PET-OMAD-S (machine-learned potential) gives MgBe2Te3 (Cc) a lowest optical phonon at the zone centre (negative if imaginary) of 52.68 cm⁻¹, a mean linear thermal expansion coefficient at 300 K of 7.750 10⁻⁶/K, a mean Grüneisen parameter at 300 K of 0.792, a heat capacity at constant pressure at 300 K of 131.34 J/(mol K) and an entropy at 298.15 K of 184.44 J/(mol K).
DFT-LDA predicts that Mg3BN3 (P4/mmm) has a lowest optical phonon at the zone centre (negative if imaginary) of 147.7 cm⁻¹, a mean linear thermal expansion coefficient at 300 K of 10.99 10⁻⁶/K, a thermal expansion coefficient across the c axis at 300 K of 13.01 10⁻⁶/K, a thermal expansion coefficient along the c axis at 300 K of 6.957 10⁻⁶/K, a mean Grüneisen parameter at 300 K of 1.524 and a heat capacity at constant pressure at 300 K of 123.97 J/(mol K).
r2SCAN meta-GGA gives W3Ti (Pm-3n) a lowest optical phonon at the zone centre (negative if imaginary) of 88.22 cm⁻¹, a mean linear thermal expansion coefficient at 300 K of 5.321 10⁻⁶/K, a mean Grüneisen parameter at 300 K of 1.657, a heat capacity at constant pressure at 300 K of 97.04 J/(mol K) and an entropy at 298.15 K of 134.84 J/(mol K).
DFT (PBEsol) predicts that LaCuSe2 (C2/m) has a lowest optical phonon at the zone centre (negative if imaginary) of 60.42 cm⁻¹, a mean linear thermal expansion coefficient at 300 K of 11.59 10⁻⁶/K, a mean Grüneisen parameter at 300 K of 1.188, a heat capacity at constant pressure at 300 K of 97.52 J/(mol K) and an entropy at 298.15 K of 158.60 J/(mol K).
DFT (PBEsol) gives BaSrGe (F-43m) a lowest optical phonon at the zone centre (negative if imaginary) of 96.17 cm⁻¹, a mean linear thermal expansion coefficient at 300 K of 15.51 10⁻⁶/K, a mean Grüneisen parameter at 300 K of 1.104, a heat capacity at constant pressure at 300 K of 74.82 J/(mol K) and an entropy at 298.15 K of 146.58 J/(mol K).
DFT (PBEsol) predicts that MgBe2P2 (P-3m1) has a lowest optical phonon at the zone centre (negative if imaginary) of 161.8 cm⁻¹, a mean linear thermal expansion coefficient at 300 K of 10.61 10⁻⁶/K, a thermal expansion coefficient across the c axis at 300 K of 9.191 10⁻⁶/K, a thermal expansion coefficient along the c axis at 300 K of 13.45 10⁻⁶/K, a mean Grüneisen parameter at 300 K of 1.259 and a heat capacity at constant pressure at 300 K of 100.80 J/(mol K).
DFT (PBEsol) predicts that ordered Sn0.125Si0.875 (Amm2) has a lowest optical phonon at the zone centre (negative if imaginary) of 56.06 cm⁻¹, a mean linear thermal expansion coefficient at 300 K of 2.704 10⁻⁶/K, a mean Grüneisen parameter at 300 K of 0.426, a heat capacity at constant pressure at 300 K of 20.72 J/(mol K) and an entropy at 298.15 K of 22.70 J/(mol K).
PET-OMAD-S (machine-learned potential) gives RhPt2 (P-3m1) a lowest optical phonon at the zone centre (negative if imaginary) of 79.37 cm⁻¹, a mean linear thermal expansion coefficient at 300 K of 8.083 10⁻⁶/K, a thermal expansion coefficient across the c axis at 300 K of 7.393 10⁻⁶/K, a thermal expansion coefficient along the c axis at 300 K of 9.463 10⁻⁶/K, a mean Grüneisen parameter at 300 K of 2.366 and a heat capacity at constant pressure at 300 K of 73.08 J/(mol K).
DFT (PBEsol) gives Ga3AlP2Sb2 (Cmm2) a lowest optical phonon at the zone centre (negative if imaginary) of 63.39 cm⁻¹, a mean linear thermal expansion coefficient at 300 K of 4.932 10⁻⁶/K, a mean Grüneisen parameter at 300 K of 0.619, a heat capacity at constant pressure at 300 K of 182.24 J/(mol K) and an entropy at 298.15 K of 253.68 J/(mol K).
DFT (PBEsol) predicts that CaNiBN (P4/nmm) has a lowest optical phonon at the zone centre (negative if imaginary) of 144.7 cm⁻¹, a mean linear thermal expansion coefficient at 300 K of 9.746 10⁻⁶/K, a mean Grüneisen parameter at 300 K of 1.462, a heat capacity at constant pressure at 300 K of 78.36 J/(mol K) and an entropy at 298.15 K of 74.56 J/(mol K).
DFT (PBEsol) predicts that Ba2RhNbO6 (Fm-3m) has a lowest optical phonon at the zone centre (negative if imaginary) of 121.7 cm⁻¹, a mean linear thermal expansion coefficient at 300 K of 7.459 10⁻⁶/K, a mean Grüneisen parameter at 300 K of 1.590, a heat capacity at constant pressure at 300 K of 201.6 J/(mol K) and an entropy at 298.15 K of 216.3 J/(mol K).
DFT (PBEsol) predicts that Al2Se3 (Imm2) has a lowest optical phonon at the zone centre (negative if imaginary) of 50.75 cm⁻¹, a mean linear thermal expansion coefficient at 300 K of 8.695 10⁻⁶/K, a mean Grüneisen parameter at 300 K of 0.531, a heat capacity at constant pressure at 300 K of 112.95 J/(mol K) and an entropy at 298.15 K of 162.00 J/(mol K). In experiments on Al2Se3 (monoclinic, Cc), the heat capacity is 118 J/(mol K) (298.15 K) and the standard entropy is 154.8 J/(mol K) (298.15 K).
PET-OMAD-S (machine-learned potential) predicts that pyrite-type RuS2 (Pa-3) (at p = 9 GPa) has a lowest optical phonon at the zone centre (negative if imaginary) of 180.2 cm⁻¹, a mean linear thermal expansion coefficient at 300 K of 5.564 10⁻⁶/K, a mean Grüneisen parameter at 300 K of 1.522, a heat capacity at constant pressure at 300 K of 61.41 J/(mol K) and an entropy at 298.15 K of 53.82 J/(mol K). Experimentally, RuS2 (Pa-3) at ambient pressure has a heat capacity of 14.861 cal/(mol K) (298 K) and a standard entropy of 56.04 J/(mol K) (powder, 298.15 K, adiabatic calorimetry).
DFT (PBEsol) gives CuAl2-type Ta2Ni (I4/mcm) a lowest optical phonon at the zone centre (negative if imaginary) of 73.73 cm⁻¹, a mean linear thermal expansion coefficient at 300 K of 6.450 10⁻⁶/K, a mean Grüneisen parameter at 300 K of 1.710, a heat capacity at constant pressure at 300 K of 73.47 J/(mol K) and an entropy at 298.15 K of 105.90 J/(mol K).
PET-OMAD-S (machine-learned potential) predicts that SrCa2As2 (P-3m1) has a lowest optical phonon at the zone centre (negative if imaginary) of 95.67 cm⁻¹, a mean linear thermal expansion coefficient at 300 K of 16.05 10⁻⁶/K, a mean Grüneisen parameter at 300 K of 1.307, a heat capacity at constant pressure at 300 K of 121.90 J/(mol K) and an entropy at 298.15 K of 190.10 J/(mol K).
PET-OMAD-S (machine-learned potential) gives CaAg2Te2 (P-3m1) a lowest optical phonon at the zone centre (negative if imaginary) of 41.91 cm⁻¹, a mean linear thermal expansion coefficient at 300 K of 20.78 10⁻⁶/K, a thermal expansion coefficient across the c axis at 300 K of 13.07 10⁻⁶/K, a thermal expansion coefficient along the c axis at 300 K of 36.20 10⁻⁶/K, a mean Grüneisen parameter at 300 K of 1.927 and a heat capacity at constant pressure at 300 K of 126.40 J/(mol K).
DFT (PBEsol) predicts that TiAl (P-6m2) has a lowest optical phonon at the zone centre (negative if imaginary) of 183.0 cm⁻¹, a mean linear thermal expansion coefficient at 300 K of 10.28 10⁻⁶/K, a thermal expansion coefficient across the c axis at 300 K of 14.34 10⁻⁶/K, a thermal expansion coefficient along the c axis at 300 K of 2.169 10⁻⁶/K, a mean Grüneisen parameter at 300 K of 1.422 and a heat capacity at constant pressure at 300 K of 47.62 J/(mol K). When TiAl (P4/mmm) is measured, the linear thermal expansion coefficient is 11 10⁻⁶/K (296 to 1273 K), the linear thermal expansion coefficient is 10.8 10⁻⁶/K (298 K) and the heat capacity is 48.6 J/(mol K). When TiAl (γ, P4/mmm) is measured, the linear thermal expansion coefficient is 11 10⁻⁶/K (polycrystal, 300 K).
PET-OMAD-S (machine-learned potential) gives GaAl4As4Sb (Imm2) a lowest optical phonon at the zone centre (negative if imaginary) of 54.83 cm⁻¹, a mean linear thermal expansion coefficient at 300 K of 3.118 10⁻⁶/K, a mean Grüneisen parameter at 300 K of 0.373, a heat capacity at constant pressure at 300 K of 225.5 J/(mol K) and an entropy at 298.15 K of 312.0 J/(mol K).
r2SCAN meta-GGA predicts that CdAlAsS (R3m) has a lowest optical phonon at the zone centre (negative if imaginary) of 58.10 cm⁻¹, a mean linear thermal expansion coefficient at 300 K of 5.213 10⁻⁶/K, a mean Grüneisen parameter at 300 K of 0.681, a heat capacity at constant pressure at 300 K of 90.24 J/(mol K) and an entropy at 298.15 K of 123.20 J/(mol K).
PET-OMAD-S (machine-learned potential) predicts that TiCu2 (P6/mmm) has a lowest optical phonon at the zone centre (negative if imaginary) of 60.30 cm⁻¹, a mean linear thermal expansion coefficient at 300 K of 15.25 10⁻⁶/K, a thermal expansion coefficient across the c axis at 300 K of 13.24 10⁻⁶/K, a thermal expansion coefficient along the c axis at 300 K of 19.27 10⁻⁶/K, a mean Grüneisen parameter at 300 K of 2.040 and a heat capacity at constant pressure at 300 K of 71.85 J/(mol K).
r2SCAN meta-GGA gives MgY2HfO6 (R-3) a lowest optical phonon at the zone centre (negative if imaginary) of 115.3 cm⁻¹, a mean linear thermal expansion coefficient at 300 K of -1.763 10⁻⁶/K, a mean Grüneisen parameter at 300 K of -0.212, a heat capacity at constant pressure at 300 K of 194.9 J/(mol K) and an entropy at 298.15 K of 199.5 J/(mol K).
DFT (PBEsol) predicts that NbPt (P4/mmm) has a lowest optical phonon at the zone centre (negative if imaginary) of 144.7 cm⁻¹, a mean linear thermal expansion coefficient at 300 K of 7.297 10⁻⁶/K, a thermal expansion coefficient across the c axis at 300 K of 7.960 10⁻⁶/K, a thermal expansion coefficient along the c axis at 300 K of 5.971 10⁻⁶/K, a mean Grüneisen parameter at 300 K of 2.228 and a heat capacity at constant pressure at 300 K of 48.98 J/(mol K).
r2SCAN meta-GGA gives Ca2AuAs (Fm-3m) a lowest optical phonon at the zone centre (negative if imaginary) of 66.49 cm⁻¹, a mean linear thermal expansion coefficient at 300 K of 18.29 10⁻⁶/K, a mean Grüneisen parameter at 300 K of 1.809, a heat capacity at constant pressure at 300 K of 99.40 J/(mol K) and an entropy at 298.15 K of 170.88 J/(mol K).
DFT (PBEsol) gives MoAs2 (C2/m) (at p = 10 GPa) a lowest optical phonon at the zone centre (negative if imaginary) of 149.5 cm⁻¹, a mean linear thermal expansion coefficient at 300 K of 5.794 10⁻⁶/K, a mean Grüneisen parameter at 300 K of 1.429, a heat capacity at constant pressure at 300 K of 69.51 J/(mol K) and an entropy at 298.15 K of 81.69 J/(mol K).